First-principles data

formula	space group	functional	remark	result	experimental value
Cu4MgSc4Ti2S12	R-3m, no. 166	r²SCAN	the magnetic order is undecided	largest local moment 0.59 μB; J_s 0.04 T; magnitude of the spin polarisation P at the Fermi energy 52 %	-
Mo2FeNi3Si3	Pnma, no. 62	r²SCAN	-	largest local moment 2.80 μB; J_s 0.32 T; magnitude of the spin polarisation P at the Fermi energy 32 %; FM stabilisation energy against the most favourable competing order 4 meV per magnetic atom	-
V2MoSe6	P63/mmc	r²SCAN+rVV10	the magnetic order is undecided	largest local moment 1.21 μB	-
Fe6As4O15	P-1	r²SCAN	-	largest local moment 3.82 μB; J_s 0.00 T; FM stabilisation energy against the most favourable competing order -233 meV per magnetic atom	-
Mn3TiN3	P4/nmm	r²SCAN	-	largest local moment 3.42 μB; J_s 0.00 T; magnitude of the spin polarisation P at the Fermi energy 0.00 %; FM stabilisation energy against the most favourable competing order -222 meV per magnetic atom	-
NiCoSeS3	P2_1, no. 4	r²SCAN	-	largest local moment 1.26 μB; J_s 0.13 T; magnitude of the spin polarisation P at the Fermi energy 100 %; FM stabilisation energy against the most favourable competing order -28 meV per magnetic atom	-
Fe2GeO5	P-1, no. 2	r²SCAN+U	-	largest local moment 4.00 μB; J_s 0.00 T; FM stabilisation energy against the most favourable competing order -48 meV per magnetic atom	-
TcMn2B	Cmcm, no. 63	r²SCAN	-	largest local moment 2.74 μB; J_s 0.00 T; magnitude of the spin polarisation P at the Fermi energy 0.00 %; FM stabilisation energy against the most favourable competing order -236 meV per magnetic atom	-
HfNbFe3Rh	R3m, no. 160	r²SCAN	-	largest local moment 2.64 μB; J_s 0.00 T; magnitude of the spin polarisation P at the Fermi energy 0.00 %; FM stabilisation energy against the most favourable competing order -45 meV per magnetic atom	-
Cu2ZrGeO6	C2/m, no. 12	r²SCAN+U	-	largest local moment 0.71 μB; J_s 0.00 T; FM stabilisation energy against the most favourable competing order -11 meV per magnetic atom	-
Eu5Ru2O12	C2/m, no. 12	r²SCAN	-	largest local moment 6.01 μB; J_s 0.00 T; FM stabilisation energy against the most favourable competing order -2 meV per magnetic atom	-
HfFeAl	Amm2, no. 38	r²SCAN	the magnetic order is undecided	largest local moment 2.42 μB; J_s 0.00 T; magnitude of the spin polarisation P at the Fermi energy 0.00 %; FM stabilisation energy against the most favourable competing order -8 meV per magnetic atom	-
MnFeSnSe3	P-1, no. 2	r²SCAN+rVV10	-	largest local moment 4.34 μB; J_s 0.00 T; FM stabilisation energy against the most favourable competing order -119 meV per magnetic atom	-
ScVAsSe2	P2/m, no. 10	r²SCAN+rVV10	the magnetic order is undecided	largest local moment 2.38 μB; J_s 0.04 T; magnitude of the spin polarisation P at the Fermi energy 6 %; FM stabilisation energy against the most favourable competing order -93 meV per magnetic atom	-
ScCo2Sn	I4/mmm	r²SCAN	-	largest local moment 1.02 μB; J_s 0.21 T; magnitude of the spin polarisation P at the Fermi energy 27 %; FM stabilisation energy against the most favourable competing order 9 meV per magnetic atom	ScCo2Sn (Fm-3m): saturation moment per atom 0.255 μB (at 4.2 or 5 K); ScCo2Sn (Fm-3m): ordered moment 0.55 μB (for Co, magnetization at 5 K)
Ta2V4O9	P-3c1, no. 165	r²SCAN	-	largest local moment 1.90 μB; J_s 0.00 T; FM stabilisation energy against the most favourable competing order -297 meV per magnetic atom	-
Fe3Ni2Si3	P63/mcm	PBEsol	-	largest local moment 1.71 μB; J_s 0.00 T; magnitude of the spin polarisation P at the Fermi energy 0.00 %; FM stabilisation energy against the most favourable competing order -22 meV per magnetic atom	-
CuFeIn2O5	P-6m2, no. 187	r²SCAN+U	-	largest local moment 3.83 μB; J_s 0.00 T; FM stabilisation energy against the most favourable competing order -194 meV per magnetic atom	-
Ca3O2	P-3	r²SCAN	the magnetic order is undecided	largest local moment 0.07 μB; J_s 0.02 T; magnitude of the spin polarisation P at the Fermi energy 10 %	-
Ti2V8O15	C2/c, no. 15	r²SCAN	-	largest local moment 1.56 μB; J_s 0.00 T; FM stabilisation energy against the most favourable competing order -58 meV per magnetic atom	-
GdIn12Al3F24	Fmmm, no. 69	r²SCAN	the magnetic order is undecided	largest local moment 6.83 μB; J_s 0.11 T	-
LiTiO2	Fd-3m	r²SCAN	-	largest local moment 0.51 μB; J_s 0.00 T; magnitude of the spin polarisation P at the Fermi energy 0.00 %; FM stabilisation energy against the most favourable competing order -8 meV per magnetic atom	-
Gd2Co2Zn	Immm, no. 71	r²SCAN	-	largest local moment 7.29 μB; J_s 1.70 T; magnitude of the spin polarisation P at the Fermi energy 9 %; FM stabilisation energy against the most favourable competing order -69 meV per magnetic atom	-
Ca2AgCoN2	Pmmm, no. 47	r²SCAN	-	largest local moment 1.37 μB; J_s 0.00 T; FM stabilisation energy against the most favourable competing order -354 meV per magnetic atom	-